Fe₂O₅Sr₃ in Immm, at 4 GPa
functional: DFT-r2SCAN
lattice parameter along the a axis: 3.478 Å
b: 3.885 Å
cell length c: 20.42 Å
theoretical density: 5.473 g/cc
average nearest-neighbour interatomic distance: 2.122 Å
shortest Fe–neighbor distance in the first coordination shell: 1.942 Å
expt.: Fe2O5Sr3 (Immm): a = 3.517, b = 3.954, c = 20.917 Å (synchrotron powder X-ray diffraction, on the paper's own axes)

CF₂Sc₂ in R3̄m
functional: r2SCAN+D3(BJ)
lattice parameter along the a axis: 3.266 Å
cell length c: 21.07 Å
theoretical density: 3.581 g/cc
average nearest-neighbour interatomic distance: 2.211 Å
shortest C–neighbor distance in the first coordination shell: 2.270 Å
longest C bond length in the first coordination shell: 2.270 Å